First-principles data

- MgZnO2 in R-3m: DFT-PBEsol lattice parameter a 3.006 Å, c lattice constant 14.62 Å, calculated density 5.300 g/cm³, mean distance to the closest neighbouring atom 2.111 Å
- InGaSeTe, sheet, two layers, turned 180°, Se over Te: PBE+D3(BJ) lattice parameter a 4.034 Å, mean distance to the closest neighbouring atom 2.637 Å, vertical height h between the lowest and highest atoms 14.34 Å, interlayer separation d (center to center) 9.094 Å
- TiSiC2 in R3m, +1% uniaxial strain along [1-100]: DFT-PBEsol lattice parameter a 3.190 Å, c lattice constant 15.95 Å, calculated density 3.566 g/cm³, mean distance to the closest neighbouring atom 1.928 Å, minimum distance from Si to its nearest neighbors 1.900 Å, longest Si bond length in the first coordination shell 1.930 Å
- ZnGeN₂ (zinc germanium nitride) in R3̄m, (0001)-plane biaxial strain: -3.6%: DFT-PBEsol lattice parameter a 2.850 Å, c lattice constant 15.32 Å, calculated density 7.674 g/cm³, mean distance to the closest neighbouring atom 2.038 Å, minimum distance from Zn to its nearest neighbors 2.183 Å, longest Zn bond length in the first coordination shell 2.183 Å
- tetragonal PbTiO3 in P4mm: DFT-PBEsol lattice parameter a 3.861 Å, calculated density 7.924 g/cm³, mean distance to the closest neighbouring atom 1.991 Å, longest O bond length in the first coordination shell 1.967 Å; vs experimental value: a = 3.904, c = 4.152 Å (tetragonal perovskite, 300 K), density = 7.78 g/cm³ (ceramic)
- AlB2-type LuB2 in P6/mmm: DFT-PBEsol lattice parameter a 3.216 Å, c lattice constant 3.655 Å, calculated density 9.971 g/cm³, mean distance to the closest neighbouring atom 2.106 Å; vs experimental value: a = 3.246, c = 3.704 Å (hexagonal), density = 9.656 g/cm³ (X-ray density)
- RbMnBr₃ (rubidium manganese bromide) in P6₃/mmc, FM spin arrangement: DFT-PBE lattice parameter a 7.634 Å, c lattice constant 6.554 Å, calculated density 3.817 g/cm³, mean distance to the closest neighbouring atom 2.920 Å; vs experimental value: RbMnBr3 (CsNiCl3 type, P63/mmc): density = 3.98 g/cm³ (298 K, pycnometry); RbMnBr3 (P63/mmc): a = 7.56, c = 6.35 Å (diffraction)
- Hf₂Pd in I4/mmm, (001)-plane biaxial strain: +0.5%: DFT-PBEsol lattice parameter a 3.275 Å, c lattice constant 10.56 Å, calculated density 13.58 g/cm³, mean distance to the closest neighbouring atom 2.854 Å, minimum distance from Pd to its nearest neighbors 2.854 Å, longest Pd bond length in the first coordination shell 2.854 Å; vs experimental value: unstrained Hf2Pd (I4/mmm): a = 3.251, c = 11.061 Å (X-ray powder diffraction)
- Co3Pd in Pmm2, Ag substituting for Pd, 1 in 8: DFT (LDA) lattice parameter a 2.541 Å, cell length b 4.038 Å, c lattice constant 4.395 Å, average of the 12 shortest interatomic distances from the doping site 2.551 Å, per-atom volume change ΔV/V0 0.448 %
- MoP (molybdenum phosphide) in P6̄m2: DFT-PBEsol lattice parameter a 3.208 Å, c lattice constant 3.171 Å, calculated density 7.458 g/cm³, mean distance to the closest neighbouring atom 2.438 Å, minimum distance from Mo to its nearest neighbors 2.438 Å, longest Mo bond length in the first coordination shell 2.438 Å; vs experimental value: a = 3.23, c = 3.2 Å (WC type), density = 7.5 g/cm³
- Si₄CGe₃ in Amm2, Sb on the Si site (Sb_{Si}) (next to 2 C), substituted fraction x = 1/16: DFT-PBE lattice parameter a 3.843 Å, cell length b 7.510 Å, c lattice constant 10.66 Å, average of the 2 shortest interatomic distances from the doping site 2.689 Å, per-atom volume change ΔV/V0 2.130 %
- B2 cobalt aluminide in Pm3̄m: DFT-PBE lattice parameter a 2.857 Å, calculated density 6.118 g/cm³, mean distance to the closest neighbouring atom 2.474 Å, minimum distance between any two atoms 2.474 Å; vs experimental value: a = 2.862 Å (CsCl type), density = 6.04 g/cm³ (given as specific gravity)
- TlPbI3 in Cmcm: DFT-PBE lattice parameter a 4.695 Å, cell length b 15.50 Å, c lattice constant 11.99 Å, calculated density 6.033 g/cm³, mean distance to the closest neighbouring atom 3.309 Å, minimum distance from I to its nearest neighbors 3.257 Å; vs experimental value: a = 4.625, b = 14.885, c = 11.857 Å (diffraction, on the paper's own axes), density = 6.6 g/cm³ (measured density)
- L11 PtCu in R3̄m: DFT-r2SCAN lattice parameter a 2.715 Å, c lattice constant 12.82 Å, calculated density 15.74 g/cm³, mean distance to the closest neighbouring atom 2.650 Å; vs experimental value: a = 2.7, c = 12.9 Å (L1_1 (rhombohedral, ordered)); PtCu (hongshiite, R-3m): density = 15.75 g/cm³
- CaMg2Sb2 in P-3m1, at 1 GPa: DFT-PBEsol lattice parameter a 4.612 Å, c lattice constant 7.393 Å, calculated density 4.050 g/cm³, mean distance to the closest neighbouring atom 2.901 Å, minimum distance from Sb to its nearest neighbors 2.826 Å, longest Sb bond length in the first coordination shell 3.200 Å; vs experimental value: CaMg2Sb2 (Al2CaSi2 type, P-3m1) at ambient pressure: density = 3.95 g/cm³ (direct density measurement); CaMg2Sb2 (CaAl2Si2 type, trigonal, P-3m1) at ambient pressure: a = 4.66, c = 7.58 Å (literature diffraction)
- rock-salt strontium oxide in Fm3̄m: DFT-PBEsol lattice parameter a 5.134 Å, calculated density 5.086 g/cm³, mean distance to the closest neighbouring atom 2.567 Å, average distance between O and its 6 nearest neighbours 2.567 Å; vs experimental value: a = 5.15 Å (rock salt), density = 5.1 g/cm³ (cubic, 298 K)
- NaI (sodium iodide) in Fm3̄m, pressure: 2 GPa: DFT-PBEsol lattice parameter a 6.201 Å, calculated density 4.176 g/cm³, mean distance to the closest neighbouring atom 3.100 Å, minimum distance from Na to its nearest neighbors 3.100 Å, longest Na bond length in the first coordination shell 3.100 Å, volume strain εV -8.722 %; vs experimental value: NaI (Fm-3m): density = 3.67 g/cm³ (undoped); NaI (rock-salt (B1), Fm-3m) at ambient pressure: a = 6.46 Å (298 K)
- TiCu2Al in Fm-3m, at 8 GPa: DFT-PBEsol lattice parameter a 5.865 Å, calculated density 6.650 g/cm³, mean distance to the closest neighbouring atom 2.539 Å, minimum distance from Cu to its nearest neighbors 2.539 Å, longest Cu bond length in the first coordination shell 2.539 Å, volume strain εV -4.737 %; vs experimental value: TiCu2Al (Fm-3m) at ambient pressure: a = 6.024 Å (diffraction)
- WMo₂ReS₈ in Pmm2: PBE+D3(BJ) lattice parameter a 3.138 Å, cell length b 12.07 Å, c lattice constant 5.458 Å
- MgGeN₂ (magnesium germanium nitride) in R3m, (0001)-plane biaxial strain: -2.4%: DFT-PBEsol lattice parameter a 3.123 Å, c lattice constant 16.36 Å, calculated density 4.507 g/cm³, mean distance to the closest neighbouring atom 1.858 Å, minimum distance from Ge to its nearest neighbors 1.751 Å, longest Ge bond length in the first coordination shell 1.962 Å; vs experimental value: unstrained MgGeN2 (Pna21): density = 4.41 g/cm³ (X-ray density, X-ray powder diffraction)
- Ag₂S (silver sulfide) in Cmcm: DFT-PBEsol lattice parameter a 4.648 Å, cell length b 6.945 Å, c lattice constant 7.206 Å
- TaWC₂ in P6̄m2: DFT-PBEsol lattice parameter a 2.954 Å, c lattice constant 11.39 Å, calculated density 14.99 g/cm³, mean distance to the closest neighbouring atom 2.200 Å
- BeZnSe₂ in R3m, (0001)-plane biaxial strain: +1.5%: DFT-PBEsol lattice parameter a 3.867 Å, c lattice constant 18.60 Å, calculated density 4.805 g/cm³, mean distance to the closest neighbouring atom 2.289 Å, minimum distance from Zn to its nearest neighbors 2.408 Å, longest Zn bond length in the first coordination shell 2.432 Å
- Heusler ZrNi₂In: DFT-PBEsol lattice parameter a 6.231 Å, calculated density 8.878 g/cm³, mean distance to the closest neighbouring atom 2.698 Å; vs experimental value: a = 6.288 Å